Simulation summary

[r2SCAN] Ca1 Cu2 La1 [P21/m]: elastic modulus c11 = 46.7 GPa, elastic modulus c12 = 44.0 GPa, elastic modulus c13 = 26.9 GPa, elastic modulus c22 = 68.2 GPa, elastic modulus c23 = 42.4 GPa, elastic modulus c33 = 70.1 GPa
[r2SCAN] Fe9 Sc1 Ta2 [R-3m]: density of states at the Fermi level with spin-orbit coupling = 0.45 per eV per atom, atomization energy per atom with SOC = 5.10 eV atom⁻¹
[r2SCAN+rVV10] C12H12CdN12 [P-1]: E_above_hull = 231 meV per atom, cohesive energy (E_coh) = 4.81 eV atom⁻¹, crystal density = 1.80 g/cm3
[r2SCAN] Ti3SiC [Pm-3m], on the lattice of Ti3GaC: nearest-neighbor distance averaged over all atoms = 2.245 Å, average distance from the Si site to its 12 nearest neighbors = 2.932 Å
[HSE06] F8 K2 Na1 Th1 [Pmmm]: computed VBM–CBM gap = 4.0 eV
[r2SCAN] Al1 Mn1 Ni6 [Fm-3m]: site magnetic moment (max.) = 3.48 μB, spontaneous magnetization = 0.83 T, absolute spin polarisation at the Fermi level = 21 %, energy advantage of parallel spin alignment over the best alternative arrangement = 51 meV per magnetic atom [expt.: Al1 Mn1 Ni6 (alloy, Pm-3m): saturation moment per atom 0.4662 μB (vibrating sample magnetometer down to 4.2 K)]
[r2SCAN+U] Fe1 Li6 O4 [P42/nmc]: minimum Li–O interatomic distance = 1.89 Å, minimum Fe–O interatomic distance = 2.01 Å
[r2SCAN+rVV10] C17H8Fe2O5 [P-1]: volume per atom = 11 Å3/atom
[r2SCAN] BaGa2Sb2O7 [R32]: effective mass of electrons = 0.97 m0
[rVV10] Hf2 S6 Ti1 [P-3m1], +2% biaxial strain in the (0001) plane, other dimensions held: minimum optical phonon frequency ω_min at the Γ point (imaginary modes negative) = -106.1 cm⁻¹
[r2SCAN] O8 Sc1 Sr4 Ta1 [Cmmm]: formation energy from the elements = -3.3 eV atom⁻¹
[HISS] Pd1 Rb2 S1 Se1 [Cmc21], (100)-oriented surface, 3.7 Å film: computed minimum vertical band gap = 1.848 eV
[PBEsol] LiAgAl2Te3Se [Cm]: longitudinal sound velocity v_l (polycrystalline) = 3.627 km s⁻¹, S-wave velocity of the polycrystalline material = 1.809 km s⁻¹, θ_D from the mean sound velocity = 199.7 K
[PET-OMAD-S (machine-learned potential)] Al4 As1 Cu2 P1 Se4 [C222]: volume per atom = 21 Å3/atom
[r2SCAN+U+rVV10] Mn3VI8 [R-3m]: Mn spin moment magnitude (with SOC) = 4.63 μB, V spin moment magnitude (with SOC) = 2.70 μB
[r2SCAN] VCo2Pt8 [C2/m]: intraband plasma frequency = 3.50 eV, RMS Fermi velocity = 2.75 ×10⁵ m/s, resistivity–mean free path product (ρλ) = 12.4 ×10⁻¹⁶ Ω m², smallest intraband plasma frequency = 3.18 eV, maximum Drude plasma frequency = 3.76 eV, ρλ along the most favorable axis = 10.4 ×10⁻¹⁶ Ω m²
[r2SCAN+rVV10] SrPtAs [P213]: formation energy from the elements = -1.1 eV atom⁻¹
[r2SCAN+rVV10] Cs3 I6 In1 Rb2 [C2/m]: number of electrons in occupied 5p states per Cs atom = 6.0, Cs 5p-band center vs. VBM (occupied states) = -7.82 eV, number of electrons in occupied 4p states per Rb atom = 6.0, Rb 4p-band center vs. VBM (occupied states) = -10.26 eV, number of electrons in occupied 5s states per In atom = 2.0, In 5s-band center vs. VBM (occupied states) = -2.41 eV
[r2SCAN + spin-orbit coupling] K1 Mn1 P1 [P4/nmm]: MAE per unit volume = 0.33 MJ/m³, magnetic anisotropy energy (MAE) = 0.14 meV per magnetic atom
[r2SCAN+rVV10] Br4 Cs3 Ga1 [Pmn21]: E_above_hull = 107 meV per atom, cohesive energy (E_coh) = 3.04 eV atom⁻¹, crystal density = 3.78 g/cm3
[r2SCAN] SrMgGe2O6 [C2/c]: rms displacement of Sr along the a axis at 298 K = 0.095 Å, RMS atomic displacement (Sr, b axis, 298 K) = 0.072 Å, root-mean-square displacement of strontium along the c axis at 298 K = 0.081 Å, rms displacement of Mg along the a axis at 298 K = 0.080 Å, RMS atomic displacement (Mg, b axis, 298 K) = 0.078 Å, root-mean-square displacement of magnesium along the c axis at 298 K = 0.072 Å
[r2SCAN+rVV10] Cl6 In1 Na1 Sr2 [R3]: basal-plane hole effective mass = 14 m0, m*_h,∥c = 2.7 m0
[r2SCAN+rVV10] C4 Hg4 N7 P1 [P1]: crystal density = 6.181 g/cm3, nearest-neighbor distance averaged over all atoms = 1.468 Å, a = 5.361 Å, b = 7.083 Å, c = 7.186 Å, mean nearest-neighbour (NN) separation for nitrogen = 1.225 Å
[LDA] Ag1 Al1 Cu2 Te4 [I-42m]: volume per atom = 27 Å3/atom